Computed values

monoclinic ZnWO4(010) on a tetragonal CoF2(100) substrate / r2SCAN+rVV10 / work of separation W_sep: 0.502 J/m2 / shortest distance across the interface: 2.10 Å / interface dipole (ID): -0.425 eV
Pb2NbO2(SeO3)2Cl in P21 / B3LYP (remark: it relaxed far from the starting structure) / lattice parameter a: 9.114 Å / cell parameter along the b axis: 5.514 Å / length of lattice vector c: 11.018 Å / β angle: 113.46 deg
amorphous silicon titanium aluminum oxide (Ti/(Si+Ti+Al) = 0.13, Al/(Si+Ti+Al) = 0.08) / r2SCAN+rVV10 (remark: a learned potential made the glass) / c_v (harmonic, 100 K): 0.265 J/(g K) / c_v (harmonic, 150 K): 0.413 J/(g K) / c_v (harmonic, 200 K): 0.536 J/(g K) / c_v (harmonic, 250 K): 0.640 J/(g K) / c_v (harmonic, 300 K): 0.726 J/(g K) / c_v (harmonic, 400 K): 0.857 J/(g K)
3C-silicon carbide in F-43m, P substituting for Si (P_Si) / DFT-HSE06 / M_tot (q = +1): 0 μB
Ag2 Co1 Cu2 in Fmmm / PBEsol+DMFT / maximum dynamically screened moment of a d shell in the paramagnetic state: 1.370 μB / maximum instantaneous local moment of a d shell: 1.739 μB / quasiparticle mass renormalisation: 5.069
NaRhF4 in P21/c / DFT-r2SCAN / m_e*: 4.10 m_0
Ga1 Mg2 Ni3 in R-3m / DFT-r2SCAN / electronic density of states at the Fermi level N(E_F): 0.38 per eV per atom
BaSrCaH4Cl2 in I4mm / an estimate of Ce³⁺'s light (r2SCAN+U ΔSCF and a learned potential's force constants, scaled to measurement) / estimated Ce³⁺ 5d–4f photoluminescence (PL) energy: 1.57 eV
cubic TiW(111) [bcc (111)] on a tetragonal NbPd3(101) substrate / r2SCAN+rVV10 / work of separation W_sep: 5.18 J/m2 / shortest distance across the interface: 2.58 Å
Ag1 Bi1 Cl6 K1 in C2 / MS1 (remark: doubtful: the average over energy may be far from the value at the Fermi level itself, and can even change the other way) / electronic DOS in a window of about ±0.2 eV centered on the Fermi energy: 0.604 states/eV per atom
NiRhPd2 in Cm / DFT-r2SCAN / shear elastic modulus: 81.4 GPa / elastic modulus: 215 GPa / Poisson's ratio σ: 0.32 / ρ_calc: 11.3 g cm⁻³ / hydrostatic bulk modulus: 198 GPa / universal anisotropy: 0.68
Cu2 Mn1 in Pmma / DFT-r2SCAN / net magnetization: 0.0 μB per atom
Au2 Ca1 Ge2 in I4/mmm, neutral antisite Ca on the Au sublattice (Ca_Au), 25 atoms per supercell / r2SCAN+SOC / electronic DOS in a window of about ±0.4 eV centered on the Fermi energy: 0.287 states/eV per atom
O2 Pt1 Rb2 in I4/mmm / DFT-r2SCAN / mean Bader atomic volume of rubidium: 26.9 Å³ / mean Bader atomic volume of platinum: 30.4 Å³ / mean Bader atomic volume of oxygen: 17.8 Å³
BeInAlSe4 in I-4 / DFT-r2SCAN / hole effective mass m_h* in the (001) plane: 0.91 m_0 / hole effective mass along c: 0.95 m_0
C17H9Cl2NO3Pb(100) slab in P-1, outermost layer H, subsurface Cl, from the bulk band edges / DFT-HSE06 / surface electron affinity: 4.3 eV
Mn1 O4 Zn3 in Pmn21 / r2SCAN+U and HSE06 / piezoelectric stress coefficient e_33 maximized over crystal orientation: 1.26 C m⁻² / maximum longitudinal piezoelectric strain constant: 14.1 pC/N / maximum shear piezoelectric coefficient d: 19.5 pC/N / magnitude of the hydrostatic piezoelectric coefficient d_h: 0.1 pC/N / largest longitudinal piezoelectric voltage constant: 131 mV m/N / (k_t²)_max: 9.0 %
LaCu3Ge in Cm / DFT-PBEsol / electronic DOS in a window of about ±0.2 eV centered on the Fermi energy: 0.611 states/eV per atom / isotropically averaged Drude plasma energy: 4.469 eV / orientationally averaged ρλ figure of merit: 12.52 10⁻¹⁶ Ω m²
La3Ni2Sn3 in Cmcm / DFT-r2SCAN / free-carrier plasma frequency: 2.29 eV / r.m.s. Fermi speed: 3.55 ×10⁵ m/s / product of resistivity and mean free path: 35.2 ×10⁻¹⁶ Ω m² / minimum plasma frequency: 1.89 eV / maximum Drude plasma frequency: 2.74 eV / resistivity–mean free path product along the best axis: 25.4 ×10⁻¹⁶ Ω m²
Mg2 Ra1 S3(010) slab in Immm, t_film = 7.8 Å / HISS / surface electron affinity: 2.2 eV
CsSmP4O12 in P21/c / DFT-r2SCAN / hole band mass in a direction inclined at 3° to [100]: 14 m_0
Ba1 Ca2 Cu1 Mg1 in P4/mmm / DFT-r2SCAN / main component V_zz of the EFG tensor at Mg: -2.36 ×10²¹ V/m² / EFG asymmetry (Mg): 0.00 / Mg quadrupolar coupling magnitude: 11.4 MHz / Mg NQR frequency ν_NQR (highest line): 3.41 MHz
Nb1 O5 W1 in C2/c / r2SCAN+U / maximum magnetic moment on an individual atom: 0.42 μB / μ_0M: 0.00 T / energy advantage of parallel spin alignment over the best alternative arrangement: -1 meV per magnetic atom
Ba1 Ni2 S6 Sr1 in P-6m2, m/n superlattice, m = 1, n = 1 / r2SCAN+rVV10 / formation energy from the elements: -1.2 eV per atom
barium orthothiophosphate (Ba3P2S8) in P-3m1, (0001) facet, outermost layer Ba, subsurface 3 S, from the bulk band edges / DFT-HSE06 / E_vac − E_VBM: 4.7 eV
N3 Ti2 Y1 in P-3m1 / PET-OMat-S (machine-learned potential) / lowest optical phonon frequency at Γ (imaginary shown as negative): 155.7 cm^-1
Au2 Cu1 Pd5 in Pbam, Li substituting for Pd (Li_Pd) (site 3 of 3), 1/20 substitution / DFT-HSE06 / electronic DOS in a window of about ±0.4 eV centered on the Fermi energy: 0.527 states/eV per atom
Fe5P6TeO24 in P1 / r2SCAN+U / elastic tensor component C45: 0.0 GPa / elastic tensor component C46: -6.5 GPa / elastic tensor component C56: 1.7 GPa
Mg2HfVO6 in P1 / r2SCAN+U / elastic tensor component C45: 4.6 GPa / elastic tensor component C46: -0.4 GPa / elastic tensor component C56: 7.5 GPa
Pd2Pt3Ag4 in Fmm2 / MACE-MPA-0 (machine-learned potential) / atomic volume: 16 Å3/atom
Ga2 La1 in P6/mmm, [1-100] axis strained by +2%, remaining dimensions unchanged / DFT-HSE06 / theoretical electronic band gap: 0.0 eV; vs measured: unstrained Ga2 La1 (P6/mmm): band gap = 0 eV (a metal, no gap)
InGa4N5 in Cmc21 / DFT-r2SCAN / BTE-calculated LTC along the a axis at 300 K using r2SCAN: 53.59 W m⁻¹ K⁻¹ / lattice thermal conductivity along the b axis at 300 K (BTE, r2SCAN): 74.53 W m⁻¹ K⁻¹ / κ_L,c(300 K) from DFT (r2SCAN) + phonon BTE: 83.35 W m⁻¹ K⁻¹ / mean free path above which phonons carry half of the heat at 300 K (Boltzmann transport, r²SCAN): 395.2 nm / κ_L (avg., isotopically pure, 300 K, r2SCAN-BTE): 78.13 W m⁻¹ K⁻¹ / four-phonon scattering rate of heat-carrying phonons normalized to their total rate at 300 K (Boltzmann equation, r2SCAN functional): 4.0 %; vs measured: InGa4N5 (alloy, P63mc): thermal conductivity = 4.7 W/(m K) (film, doped, 125 nm, along c, 295 K, time-domain thermoreflectance)